Calculations on YAlN2 (space group P3m1) with LDA yield a volume of 13.8 Å³ per atom.
With r2SCAN, we obtain for tetragonal Mn2SrAsF3 (space group I-4m2) a volume of 16.5 Å³ per atom.
Calculations on tetragonal V4Ca5O9 (space group I4/mmm) with r2SCAN yield a volume of 11.9 Å³ per atom.
When GaN (P63mc) at ambient pressure is measured, the volume is 11.52 Å³/atom (diffraction). With Tersoff (force field), we obtain for wurtzite GaN (space group P63mc) (at p = 8 GPa) a volume of 11.0 Å³ per atom.
With r2SCAN, we obtain for rhombohedral AuNaF6 (space group R-3) a volume of 14.3 Å³ per atom.
Calculations on monoclinic Mn4B3C (space group Pm) with r2SCAN yield a volume of 8.2 Å³ per atom.
Calculations on monoclinic Al2InScO6 (space group Cm) with PBEsol yield a volume of 11.5 Å³ per atom.
In the lab, LiI (Fm-3m) shows a volume of 27.00 Å³/atom (diffraction). Calculations on NaCl-type LiI with PBEsol yield a volume of 25.7 Å³ per atom.
When ScS (Fm-3m) is measured, the volume is 17.23 Å³/atom (diffraction). With PBEsol, we obtain for rock-salt ScS (space group Fm-3m) a volume of 17.1 Å³ per atom.
With r2SCAN, we obtain for hexagonal SnAgAu2 (space group P-6m2) a volume of 21.7 Å³ per atom.
Calculations on SnPbTe2 (space group P4/mmm) with PBE yield a volume of 34.1 Å³ per atom.
With r2SCAN, we obtain for SrThAs2 (space group I41/amd) a volume of 29.3 Å³ per atom.
In the lab, unstrained AlCuO2 (R-3m) shows a volume of 10.04 Å³/atom (diffraction). Calculations on delafossite AlCuO2 (space group R-3m) ((0001) plane strained biaxially by +1%) with PBEsol yield a volume of 10.1 Å³ per atom.
Calculations on CsCl-type CsBr (at p = 2 GPa) with PBEsol yield a volume of 34.7 Å³ per atom.
Calculations on hexagonal FeLaCsO3 (space group P63/mmc) with r2SCAN+U yield a volume of 19.8 Å³ per atom.
With PET-OMat-S (machine-learned potential), we obtain for rhombohedral ordered Sc0.5Ga0.5YN2 (space group R-3m) a volume of 12.7 Å³ per atom.